DFT results

Compound, Symmetry, System, Functional, Result, measured
LaNi2B2, "I4/mmm, #139", -, DFT (r2SCAN), volume per atom 13.5 Å³/atom, -
ordered Sc0.5Ga0.25Al0.25N, "R3m, #160", -, DFT (PBEsol), volume per atom 10.0 Å³/atom, -
KSrCO3F, P-6m2, -, DFT (PBE), static dielectric constant 11.9, -
CaTa6Ru3, "P4/mmm, #123", NSP calculation, DFT (r2SCAN), enthalpy of formation -0.24 eV atom⁻¹, -
LiLa2FeO6, "I4/m, #87", -, DFT (PBE), enthalpy of formation -2.51 eV atom⁻¹, -
Ba2CdI3Br3, "P31m, #157", "gap: HSE06, wavelength: 589, thickness: 500", "an independent-particle absorption spectrum (r2SCAN+rVV10, shifted to HSE06's gap)", calculated absorption onset relative to the band gap 0.14 eV; polarization anisotropy of the absorption onset 0.08 eV; linear absorption coefficient at a wavelength of 589 nm 0.00 per μm; photovoltaic efficiency limit for an absorber thickness of 500 nm 3.3 %; RI at 589 nm 2.18; birefringence at a wavelength of 589 nm 0.102, -
Na2AuBi, "Cmcm, #63", "temperature: 600, doping: 19", DFT (r2SCAN), "conductivity effective mass m*c for 10¹⁹ cm⁻³ n-type doping at 600 K 0.25 m₀; n-type complexity factor Nv*K* at 600 K and n = 10¹⁹ cm⁻³ 4.0; maximum n-type power factor along the best axis at 600 K (τ = 10 fs) 55.2 μW/(cm K²); conductivity mass of holes (p = 10¹⁹ cm⁻³, T = 600 K) 0.28 m₀; Nv*K* (p-type, 10¹⁹ cm⁻³, 600 K) 6.9; (S²σ)_max for hole doping along the highest-PF axis (CRTA, τ = 10 fs, T = 600 K) 107.0 μW/(cm K²)", -
LiH2PO4, "C2, #5", -, GW (G0W0@r2SCAN), calculated band gap 9.24 eV, -
LaAu2Ge2, "I4/mmm, #139", -, DFT (r2SCAN), crystallographic density Dx 10.75 g/cm³; cohesive energy Ec 4.35 eV atom⁻¹; N(EF) 0.27 per eV per atom, -
La2RhBi4, P-4m2, -, isotropic Eliashberg theory in r2SCAN, Tc obtained from the isotropic Eliashberg equations with the r²SCAN functional 6.7 K, -
KHfSe2, "R-3m, #166", -, DFT (r2SCAN), crystallographic density Dx 6.24 g/cm³; energy relative to competing phases 31 meV per atom; cohesive energy Ec 4.54 eV atom⁻¹; N(EF) 0.39 per eV per atom, -
LaOsSi3, I4mm, -, DFT (r2SCAN), magnetic moment per atom 0.00 μ_B/atom, -
Nb, Im-3m, at 15 GPa, DFT (r2SCAN), DOS near EF (about ±0.2 eV) 1.323 states/eV per atom; mean Fermi speed 6.360 10⁵ m/s; direction-averaged Drude plasma frequency 10.03 eV; ρ0λ averaged over transport directions 3.712 10⁻¹⁶ Ω m², "Nb (Im-3m) at ambient pressure: plasma energy = 7.21 eV (from infrared Drude fit, optical), product of resistivity and mean free path = 3.7 10⁻¹⁶ Ω m² (the empirical constant of Goodman and Kuhn)"
OsAsPo, "P2_1/c, #14", -, DFT (r2SCAN), crystallographic density Dx 12.25 g/cm³; energy relative to competing phases 70 meV per atom; cohesive energy Ec 4.47 eV atom⁻¹, -
BeO, "Pm-3n, #223", -, DFT (r2SCAN), volume per atom 8.3 Å³/atom, BeO (P63mc): volume = 6.90 Å³/atom (diffraction)
LaO2H, I4/mcm, -, r2SCAN+rVV10, shear modulus G 57 GPa; E 152 GPa, -